Simulation summary

When Zn2SeTe (P3m1) is calculated with PBE0, the calculated lowest direct bandgap is 1.815 eV. Experiment gives ZnSe0.5Te0.5 (alloy, F-43m) a band gap of 2.3 eV.
We ran PBEsol on ordered SnTe0.75Se0.25 (Pm-3m) (remark: doubtful: the cell and its end members may not have kept one structure) and found that its mixing energy relative to SnTe and SnSe in the Fm-3m structure is 22.85 meV atom⁻¹.
When RhMg2BaH8 (Pmmm) (wavelength: 633, thickness: 10) is calculated with PBEsol, the CIE b* is -8, the C* (CIE L*C*h) is 18, the flat-surface absorptance averaged over the solar spectrum is 62 %, the daylight transmittance at a film thickness of 10 nm is 91 %, the hyperbolic bandwidth is 0.06 eV and the reflectivity difference ΔR between polarisations at λ = 633 nm is 26 points.
When cubic rubidium fluorosilicate (Fm-3m) is calculated with PBE, the density is 3.22 g/cm3, the energy above the convex hull of competing phases is -76 meV atom⁻¹ and the atomisation energy per atom is 4.60 eV/atom. Experimentally, it has a density of 3.332 g/cm³.
When CoCu2O4 (R3m) is calculated with r²SCAN+U, the maximum local moment m_max is 2.57 Bohr magnetons, the saturation magnetic polarisation Js is 0.68 T, the unsigned degree of spin polarisation at EF is 95 % and the ferromagnetic stabilization energy relative to the lowest competing magnetic order is 92 meV per magnetic atom.
We ran PBEsol on Ca2CoRhH6 (Fm-3m) and found that its magnetic moment per atom is 0.0 Bohr magnetons per atom.
We ran vdW-DF3-opt2 on CdSr2Br6 (R-3m) and found that its density is 4.25 g/cm3 and its energy above the convex hull of competing phases is 71 meV atom⁻¹.
When SnCd3S4 (P4/mmm) is calculated with PET-OMAD-S (machine-learned potential) (remark: without LO-TO splitting), the highest optical phonon frequency at Γ is 254 1/cm.
We ran PET-OMAD-S (machine-learned potential) on PtAgW2 (Pmm2) and found that its minimum optical phonon frequency ω_min at the Γ point (imaginary modes negative) is 56.74 1/cm.
We ran PET-OMat-S (machine-learned potential) on Al3P2As (I-4m2) and found that its V/N is 22 Å3/atom.
When rock-salt BaSe (Fm-3m) (-0.5% uniaxial strain along [110]) is calculated with PBEsol, the V/N is 35 Å3/atom. In experiments on unstrained BaSe (Fm-3m), the volume is 35.94 Å³/atom (diffraction).
We ran PBEsol, quasi-harmonic to first order on Pb2InDy (P4/mmm) and found that its orientationally averaged linear TEC α at T = 300 K (GGA-PBEsol) is 18.4 ×10⁻⁶ K⁻¹, its average Grüneisen parameter at 300 K (PBEsol) is 2.03 and its αV BT (300 K, PBEsol) is 3.19 MPa/K.